DFT (LDA) predicts that a sheet of tetragonal SnPb₃O₄ (I4mm) (2L) (remark: doubtful) has a surface electron affinity of 2.3 eV.
DFT (LDA) gives tetragonal diplatinum silicide ((001)-plane biaxial strain: -1%) a density of states within about 0.2 eV of the Fermi level of 0.237 states/eV per atom, a mean Fermi velocity of 11.08 10⁵ m/s, an energy relative to the unstrained cell of 3.645 meV/atom and a mean in-plane stress, positive in tension of -3.890 GPa.
r2SCAN, from the optical spectrum gives Sr2Pt (Pnma) (wavelength: 633, thickness: 10) a plasma energy of the free electrons of 2.05 eV.
r2SCAN+rVV10 gives orthorhombic SrAuP (Pnma) a density of 6.88 g/cm³, an energy above competing phases of 118 meV/atom and a cohesive energy of 4.03 eV/atom.
DFT (LDA) gives ZrPtS4 (P2/m) (-4.5% biaxial strain in the (100) plane) an energy relative to the unstrained cell of 40.22 meV/atom and a mean in-plane stress, positive in tension of -7.967 GPa.
DFT-PBEsol predicts that trigonal lanthanum scandium oxide (P3m1) has a static dielectric constant of 24. As measured, LaScO3 (Pnma) has a static permittivity of 30 (298 K).
DFT (LDA) gives hexagonal TiNbAlC (P6̄m2) a volume of 14 Å³ per atom.
r2SCANh gives MnB2O4 (C2/c) a band gap by r2SCANh of 5.22 eV and an excess of the least direct gap over the band gap by r2SCANh of 0.00 eV.
PET-OMAD-S (machine-learned potential) predicts that cubic SrSn₃Te₄ (Pm3̄m) has a formation energy of -0.6 eV per atom.
DFT-PBEsol predicts that cubic PdRh₃ (Pm3̄m) has a bulk modulus of 272 GPa.
DFT-PBEsol gives rhombohedral CdInAlO₄ (R3m) an elastic Debye temperature of 368.3 K.
an optimally tuned hybrid with spin-orbit coupling gives cubic NaIn₂AlF₆ (Fm3̄m) a calculated band gap of 5.8 eV.
optB86b-vdW predicts that antifluorite diberyllium carbide (-0.8% uniaxial strain parallel to [111]) has a volume of 7 Å³ per atom. As measured, unstrained Be2C (Fm-3m) has a volume of 6.77 Å³/atom (diffraction).
DFT (r2SCAN) gives monoclinic La₅Ru₂ (C2/c) a formation energy of -0.3 eV per atom.
r2SCAN+D4 gives monoclinic (HClO)₂(Cl₂) (P2₁/c) a density of 1.82 g/cm³.
r2SCAN+rVV10 predicts that orthorhombic K₂CuO₂ (Cmmm) has a largest atomic moment of 0.59 μB, a magnetisation of 0.00 T and a lead of parallel spins over the best other order of -10 meV per magnetic atom.
DFT (r2SCAN) predicts that tetragonal RaCaPb₂F₈ (P4/mmm) (remark: without LO-TO splitting) has a highest zone-center phonon frequency of 350 cm⁻¹.
r2SCAN+U gives rhombohedral Mn₂FeNbO₆ (R3) a density of 5.27 g/cm³ and an energy above competing phases of 22 meV/atom.
DFT (LDA) predicts that half-Heusler ScNiSb has a calculated smallest direct gap of 1.352 eV.
DFT-PBEsol predicts that tetragonal GaAl₂P₂As (I4̄m2) has an elastic constant C13 of 60.12 GPa, an elastic constant C33 of 123.0 GPa, an elastic constant C44 of 57.99 GPa, a Poisson's ratio (Hill average) of 0.264, a Vickers hardness (empirical estimate) of 6.854 GPa and a longitudinal speed of sound in a polycrystal of 6.441 km/s.
hybrid DFT (HSE06) gives a silicon (111) surface strained by −2% with CH₃ groups on two thirds of its sites and bromine on the rest an electron affinity of 3.85 eV.
rev-vdW-DF2 gives a sheet of rhombohedral carbon (R3̄m) (4L) a cleavage energy of 0.4 J/m².
DFT (r2SCAN) predicts that orthorhombic barium metasilicate has an electronic permittivity of 2.84, a lowest optical vibration at Γ of 40 cm⁻¹ and a highest vibration at Γ, with the longitudinal shift of 1080 cm⁻¹.
DFT (r2SCAN) gives NiPd4In5 (P4/mmm) a net magnetic moment of 0.0 μB per atom.
DFT (r2SCAN) predicts that Re3As7 (Im-3m) has a density of 10.58 g/cm³, an energy above competing phases of 29 meV/atom, a cohesive energy of 4.35 eV/atom and a states at Fermi level of 0.59 per eV per atom.
DFT (r2SCAN) predicts that tetragonal sodium calcium orthosilicate (I4̄) (remark: without LO-TO splitting) has a highest zone-center phonon frequency of 866 cm⁻¹.
DFT (r2SCAN) predicts that cubic HfSeS (F4̄3m) has a formation energy of -1.7 eV per atom.
PBE+D3(BJ) predicts that a sheet of monoclinic Bi₄S₃Te₃ (Cm) (2L) has a cleavage energy of 0.5 J/m².
DFT-PBEsol predicts that cubic SrF2 (Fm-3m) (-3.6% biaxial strain in the (001) plane) has a lowest optical phonon at the zone centre (negative if imaginary) of 237.9 cm⁻¹, a mean lattice thermal conductivity at 300 K of 13.32 W/(m K), a lattice thermal conductivity across the c axis at 300 K of 13.34 W/(m K), a lattice thermal conductivity along the c axis at 300 K of 13.27 W/(m K) and a mean lattice thermal conductivity at 300 K with a single isotope of each element of 13.35 W/(m K). Experimentally, unstrained SrF2 (Fm-3m) has a thermal conductivity of 8 W/(m K) (single crystal) and a thermal conductivity of 9.035 W/(m K) (300 K). Experimentally, unstrained SrF2 (cubic, Fm-3m) has a thermal conductivity of 8.3 W/(m K) (single crystal, 300 K).
GLLB-SC predicts that zincblende zinc(II) sulfide (F4̄3m) has a hole mass (harmonic mean over directions) of 0.409 m_e. Measurements on ZnS (F-43m) find a hole mass of 0.59 m_e (zincblende, 300 K).
DFT-PBEsol predicts that hexagonal V₆BAs₂ (P6̄2m) has a volume of 12 Å³ per atom.
r2SCAN with spin-orbit coupling predicts that trigonal Ba₂GaSn₃H (P3m1) has a band gap with spin-orbit coupling in r2SCAN of 0.00 eV.